DFT results

Compound, Space group, System, Theory, Remark, Result, lab value
CuGeTa4Te4, No. 72, -, PBE, -, E_f -0.3 eV/atom, -
tetragonal zircon BiVO4, I41/amd, -, r2SCAN+D4, -, density 6.31 g/cm³; signed distance to the hull of all other phases (positive above) 11 meV/atom, "density 6.25 g/cm³ (dreyerite, X-ray)"
FeMoSi2(100) surface, No. 4, t_film = 9.3 Å, PBEsol, -, γ_surf 3.0 J/m², -
wurtzite BP, -, pressure: 4 GPa, PET-OMAD-S (machine-learned potential), -, cell volume per atom 11 Å³/atom, BP (F-43m) at ambient pressure: volume 11.68 Å³/atom (diffraction)
KPt2Si, P-3m1, (0001) surface, r2SCAN, -, γ_surf 0.4 J/m², -
Al2In, No. 139, pressure: 4 GPa, PBEsol, doubtful, electronic density of states near the Fermi level (within about 0.2 eV) 0.371 states/eV per atom, -
F2MgO2Sr2, No. 139, -, r2SCAN, -, electronic contribution to the dielectric constant from r2SCAN 2.78, -
BiO4P, No. 15, -, r2SCAN+rVV10, -, highest AO figure of merit for longitudinal acoustic waves 1.55 10⁻¹⁵ s³/kg; highest value of the Brillouin figure n⁷p²/(ρv) 44.8 10⁻⁹ m² s/kg, -
F4Li2Mg, No. 12, -, rev-vdW-DF2, -, density 2.40 g/cm³, -
Ba3F4Sb, No. 123, -, "a learned potential, on a structure that the potential relaxed and DFT didn't", -, "mean atomic volume of the structure optimised with a machine-learned potential and not with DFT 24.06 Å³/atom; MLIP formation energy (MLIP-relaxed structure, no DFT relaxation) -3.404 eV/atom; energy relative to competing phases from a machine-learning potential, on a geometry optimized with the potential but not with DFT 41 meV/atom", -
BBeCo, No. 62, -, r2SCAN, -, cell volume per atom 7 Å³/atom, -
Ac2Ir3Li, No. 166, -, PBE, -, E_f -0.4 eV/atom, -